Formula, Space group, System, lab value, Functional, Result
MgMo2O2(PO4)2, No. 2, -, -, r2SCAN+U, vibrational entropy at 50 K 10 J/(mol K); vibrational entropy at 100 K 48 J/(mol K); vibrational entropy at 200 K 146 J/(mol K); vibrational entropy at 298 K 232 J/(mol K); vibrational entropy at 600 K 436 J/(mol K); vibrational entropy at 1000 K 612 J/(mol K)
CrRh6Ru, No. 123, -, -, PBEsol+DMFT, electronic specific-heat coefficient γ 51.792 mJ/(mol K²)
Fe4SnAs12, No. 204, -, -, r2SCAN, energy above the ground-state hull 59 meV per atom; E_coh per atom 3.36 eV/atom; density of states at the Fermi level 0.22 per eV per atom; bare Sommerfeld coefficient 9.0 mJ/(mol K²); ρ 7.03 g cm⁻³; SOC-corrected formation energy -0.045 eV/atom
D019 MoCo3, -, -, -, PBEsol+DMFT, electronic specific-heat coefficient γ 17.748 mJ/(mol K²)
CaAgTl, No. 187, -, -, r2SCAN, energy above the ground-state hull 3 meV per atom; E_coh per atom 2.70 eV/atom; density of states at the Fermi level 0.45 per eV per atom; bare Sommerfeld coefficient 3.21 mJ/(mol K²); ρ 7.78 g cm⁻³; SOC-corrected formation energy -0.385 eV/atom
Sr3FeTiO7, No. 107, -, -, r2SCAN+U, energy above the ground-state hull 5 meV per atom; density of states at the Fermi level 0.06 per eV per atom; bare Sommerfeld coefficient 1.7 mJ/(mol K²); ρ 5.21 g cm⁻³
NaSmGeO4, No. 62, -, -, r2SCAN, "C_V,m at 50 K 25.2 J/(mol K); C_V,m at 100 K 65.1 J/(mol K); C_V,m at 200 K 112.7 J/(mol K); C_V,m at 298 K 136.5 J/(mol K); C_V,m at 600 K 162.4 J/(mol K); C_V,m at 1000 K 170.1 J/(mol K)"
CaPdAuGa2, No. 119, -, -, PBEsol+DMFT, electronic specific-heat coefficient γ 4.870 mJ/(mol K²)
K3PdH5, No. 127, -, -, r2SCAN, vibrational entropy at 50 K 33.3 J/(mol K); vibrational entropy at 100 K 84.6 J/(mol K); vibrational entropy at 200 K 158.4 J/(mol K); vibrational entropy at 298 K 211.5 J/(mol K); vibrational entropy at 600 K 327.6 J/(mol K); vibrational entropy at 1000 K 426.6 J/(mol K)
CaAg2Te2, No. 164, -, -, r2SCAN, frequency of the lowest Γ-point optical mode (negative values denote imaginary frequencies) 44.17 cm^-1; linear CTE α_avg (300 K) 20.24 ppm/°C; in-plane (⊥ c) coefficient of linear thermal expansion at 300 K 28.84 ppm/°C; heat-capacity-weighted average of the mode Grüneisen parameters at 300 K 1.923; molar heat capacity at constant pressure and 300 K 126.45 J/(mol K); standard entropy at 298.15 K 242.05 J/(mol K)
α-Sr2VO4, No. 139, -1.5% biaxial strain in the (100) plane, -, PBEsol+DMFT, electronic specific-heat coefficient γ 30.135 mJ/(mol K²)
B3N3H3Br3, Pnma, -, -, r2SCAN+rVV10, vibrational entropy at 50 K 48 J/(mol K); vibrational entropy at 100 K 100 J/(mol K); vibrational entropy at 200 K 173 J/(mol K); vibrational entropy at 298 K 229 J/(mol K); vibrational entropy at 600 K 362 J/(mol K); vibrational entropy at 1000 K 485 J/(mol K)
Co6PtPd, No. 225, -, -, PBEsol+DMFT, electronic specific-heat coefficient γ 147.04 mJ/(mol K²)
MgPt4Ga2Al, No. 166, -, -, r2SCAN, energy above the ground-state hull 83 meV per atom; E_coh per atom 5.00 eV/atom; density of states at the Fermi level 0.22 per eV per atom; bare Sommerfeld coefficient 4.08 mJ/(mol K²); ρ 13.36 g cm⁻³; SOC-corrected formation energy -0.748 eV/atom
HfTaN, No. 156, -, -, "r2SCAN, harmonic, at constant volume", harmonic vibrational heat capacity at 298 K calculated with r2SCAN 62.7 J/(mol K)
Cs2Hg3Ge2S8, No. 2, -, -, r2SCAN+rVV10, "C_V,m at 50 K 158 J/(mol K); C_V,m at 100 K 237 J/(mol K); C_V,m at 200 K 316 J/(mol K); C_V,m at 298 K 345 J/(mol K); C_V,m at 600 K 366 J/(mol K); C_V,m at 1000 K 370 J/(mol K)"
PtTe, No. 166, -, "standard entropy = 81.22 J/(mol K) (298.15 K, third-law entropy from heat capacity)", r2SCAN+rVV10, vibrational entropy at 50 K 12.4 J/(mol K); vibrational entropy at 100 K 33.2 J/(mol K); vibrational entropy at 200 K 63.0 J/(mol K); vibrational entropy at 298 K 81.8 J/(mol K); vibrational entropy at 600 K 116.2 J/(mol K); vibrational entropy at 1000 K 141.4 J/(mol K)
Ni2Ga3, P-3m1, element: Ni, -, "r2SCAN, harmonic", "first phonon band gap edge ratio from r2SCAN (upper/lower, 1 when there is no gap) 1; ZPVE (r²SCAN) 32.8 meV per atom; harmonic vibrational entropy at 298 K from r2SCAN 157.0 J/(mol K); Ni phonon band center from r2SCAN 193 cm^-1; Ni-sublattice mean force constant at the r2SCAN level 139 N/m; 1D u_rms(Ni) at 0 K (r2SCAN) 0.0409 Å"
TiAuIn, No. 216, -, -, PET-OMAD-S (machine-learned potential), frequency of the lowest Γ-point optical mode (negative values denote imaginary frequencies) 171.6 cm^-1; linear CTE α_avg (300 K) 11.03 ppm/°C; heat-capacity-weighted average of the mode Grüneisen parameters at 300 K 2.003; molar heat capacity at constant pressure and 300 K 72.66 J/(mol K); standard entropy at 298.15 K 108.00 J/(mol K)
YMn6Ge6, No. 71, -, -, r2SCAN, energy above the ground-state hull 49 meV per atom; E_coh per atom 3.87 eV/atom; density of states at the Fermi level 0.38 per eV per atom; bare Sommerfeld coefficient 11.6 mJ/(mol K²); ρ 7.47 g cm⁻³
Ag5In6, No. 12, -, -, r2SCAN, energy above the ground-state hull 71 meV per atom; E_coh per atom 2.60 eV/atom; density of states at the Fermi level 0.34 per eV per atom; bare Sommerfeld coefficient 8.8 mJ/(mol K²); ρ 8.55 g cm⁻³
ScTi2In4, No. 139, -, -, r2SCAN, energy above the ground-state hull 31 meV per atom; E_coh per atom 3.60 eV/atom; density of states at the Fermi level 0.56 per eV per atom; bare Sommerfeld coefficient 9.31 mJ/(mol K²); ρ 6.72 g cm⁻³
Pd2Pt2Cu, R-3m, -, -, r2SCAN, energy above the ground-state hull 96 meV per atom; E_coh per atom 4.69 eV/atom; density of states at the Fermi level 1.16 per eV per atom; bare Sommerfeld coefficient 13.65 mJ/(mol K²); ρ 15.12 g cm⁻³; SOC-corrected formation energy -0.003 eV/atom
CoPdPt, No. 44, on the lattice of CoPdNi, -, PBEsol+DMFT, electronic specific-heat coefficient γ 33.21 mJ/(mol K²)